Simulation summary

Calculations on AlC5Hf4Ta2 [P-3m1] with DFT-r2SCAN yield a volume per atom of 13.3 Å³ per atom.

With DFT-PBEsol, we obtain for dinickel boride (Ni2B) [I4/mcm] (uniaxial strain ε = +0.5% along [001]) a volume per atom of 8.5 Å³ per atom. Measurements on unstrained Ni2B (I4/mcm) find a volume of 8.82 Å³/atom (diffraction).

With DFT-r2SCAN, we obtain for Ag2AsCs4P [Amm2] a volume per atom of 36.0 Å³ per atom.

Calculations on F2K3Np2O5 [I4/mmm] with DFT-r2SCAN yield a volume per atom of 17.4 Å³ per atom.

With DFT-r2SCAN, we obtain for As3Cd2Ge2P [C2] a volume per atom of 24.5 Å³ per atom.

With DFT-PBEsol, we obtain for GaIO6Ra [P312] a volume per atom of 15.4 Å³ per atom.

With DFT-r2SCAN, we obtain for Co5Ni6Pd [Cmmm] a volume per atom of 11.0 Å³ per atom.

With DFT-r2SCAN, we obtain for InSbO4 [I41md] a volume per atom of 12.3 Å³ per atom.

Calculations on Ba2BiLaO6 [C2/m] (uniaxial strain ε = -3% along [010]) with PET-OMAD-S+D3(BJ) (machine-learned potential) yield a volume per atom of 16.4 Å³ per atom.

Calculations on Zr2SnPt [Amm2] (3 + 3 superlattice) with DFT-PBEsol yield a volume per atom of 20.7 Å³ per atom.

With DFT-r2SCAN, we obtain for ClO4WY [C2/m] a volume per atom of 17.4 Å³ per atom.

Calculations on β-GaS [P63/mmc] with revPBE+D3 yield a volume per atom of 21.0 Å³ per atom. Experimentally, it has a volume of 21.57 Å³/atom (diffraction).

Calculations on OsSc6Te2 [P-62m] with r2SCAN+rVV10 yield a volume per atom of 21.9 Å³ per atom. Measurements on it find a volume of 21.63 Å³/atom (diffraction).

With DFT-r2SCAN, we obtain for GaMg4Pd [I422] a volume per atom of 19.2 Å³ per atom.

Calculations on CPd2 [I4/mcm] with PET-MAD-S 1.6 (machine-learned potential) yield a volume per atom of 11.9 Å³ per atom.

Calculations on Au2O3Sn2 [P-1] with r2SCAN+rVV10 yield a volume per atom of 14.7 Å³ per atom.